DFT (LDA) run on cubic antiperovskite Mg3NSb, +0.8% equibiaxial strain in (001) finished: theoretical minimum vertical band gap = 0.889 eV; vs experimental value: Mg3NSb (Pm-3m): smallest direct gap 1.3 eV (film, 295 K, optical absorption onset)
DFT (r2SCAN) run on cubic Cu4 Hf1 Rh1 (space group F-43m, no. 216) finished: electron occupation of the 5d subshell per hafnium atom = 3.2, mean energy of the filled hafnium 5d states measured from the Fermi level = -2.61 eV, electron occupation of the 4d subshell per rhodium atom = 8.5, mean energy of the filled rhodium 4d states measured from the Fermi level = -2.05 eV, electron occupation of the 3d subshell per copper atom = 9.7, mean energy of the filled copper 3d states measured from the Fermi level = -3.27 eV
r2SCAN+rVV10 with HSE06 band edges run on rhombohedral ordered ZnTe0.25Se0.75 (space group R3m, no. 160), F(Se) defect, Wyck. 3a, frac. coords. 0 0 0.56, most defect-favoring growth limit finished: defect formation energy of the +1 charge state for E_F at the valence band edge = 0.86 eV, defect formation energy of the -1 charge state for E_F at the valence band edge = 2.88 eV
DFT (r2SCAN) run on orthorhombic O6 Sr1 V2 (space group C222, no. 21) finished: hole mass along the a-axis = 3.8 m0, m_h* (∥ c) = 11 m0, m_h* (∥ b) = 12 m0
PET-MAD-S 1.6 (machine-learned potential) run on tetragonal As1 Ba1 F1 Mg1 (space group P4/nmm, no. 129) finished: heat of formation = -2.35 eV atom⁻¹
DFT (r2SCAN) run on tetragonal Co2 Nb1 Ti5 Zr2 (space group P4/mbm, no. 127) finished: volume-normalized absorption cross section of a small nanosphere in water (400–700 nm) = 12 μm²/μm³, volume-normalized absorption cross section of a small nanosphere in water (700–1350 nm) = 3.9 μm²/μm³
DFT (r2SCAN) run on monoclinic Cu2 Hg1 S2 Si1 Te2 (space group C2, no. 5) (remark: signs depend on the cell's orientation) finished: d14 coefficient = 2.5 pC/N, d16 coefficient = 3.8 pC/N, d21 coefficient = 3.2 pC/N, d22 coefficient = 2.1 pC/N, d23 coefficient = -1.8 pC/N, d25 coefficient = -4.3 pC/N
r2SCAN+U run on CdV2O(PO4)2 (space group Pnma) finished: ΔE_hull = 0.0 meV/atom, D_calc = 4.24 g/cm^3
DFT (r2SCAN) run on orthorhombic Be1 F4 Tl2 (space group Pnma, no. 62) finished: K_0 = 33 GPa
DFT (r2SCAN) run on hexagonal Au6 Ba2 Sn3 (space group P-62m, no. 189) finished: plasma energy ħω_p = 3.61 eV, Fermi-surface rms average of v_F = 5.59 ×10⁵ m/s, bulk resistivity × electron mean free path = 23.7 ×10⁻¹⁶ Ω m², minimum plasma frequency = 3.41 eV, ħω_p (max) = 3.97 eV, resistivity × MFP along the best axis = 19.8 ×10⁻¹⁶ Ω m²
DFT (r2SCAN) run on trigonal At3 Cs1 K2 (10-10) surface (space group P-3m1, no. 164), t_film = 13.5 Å finished: CBM depth below vacuum = 1.89 eV
r2SCAN and r2SCAN+rVV10 run on monoclinic In4 S4 Si1 (space group Cc, no. 9) finished: largest electro-optic tensor element r_ij = 11.3 pm/V, (n³r)_max = 400 pm/V, max. EO figure of merit n³r/ε_r (ε_r parallel to the field) = 12.7 pm/V
DFT (r2SCAN) run on tetragonal Au2 La1 Y1 (space group P4/mmm, no. 123) finished: La 5d PDOS at E_F (states/eV/La atom) = 1.07, La 4f PDOS at E_F (states/eV/La atom) = 0.11, Y 4d PDOS at E_F (states/eV/Y atom) = 0.65, Au 5d PDOS at E_F (states/eV/Au atom) = 0.075
r2SCAN+rVV10 run on zircon-type TaBO4(110) covered by cubic NdSe(100) finished: minimum atom–atom distance between film and substrate = 2.27 Å, interface dipole (ID) = -1.87 eV
DFT (r2SCAN) run on orthorhombic Ca1 In1 Ni2 (space group Pmma, no. 51) finished: reflectivity for light of wavelength 450 nm = 50 %, reflectivity for light of wavelength 550 nm = 57 %, reflectivity for light of wavelength 633 nm = 60 %, reflectivity for light of wavelength 650 nm = 60 %
TM run on zinc-blende InN, at a pressure of 5 GPa finished: cell volume per atom = 15.2 Å^3/atom; vs experimental value: InN (P63mc) at ambient pressure: volume 15.39 Å³/atom (diffraction)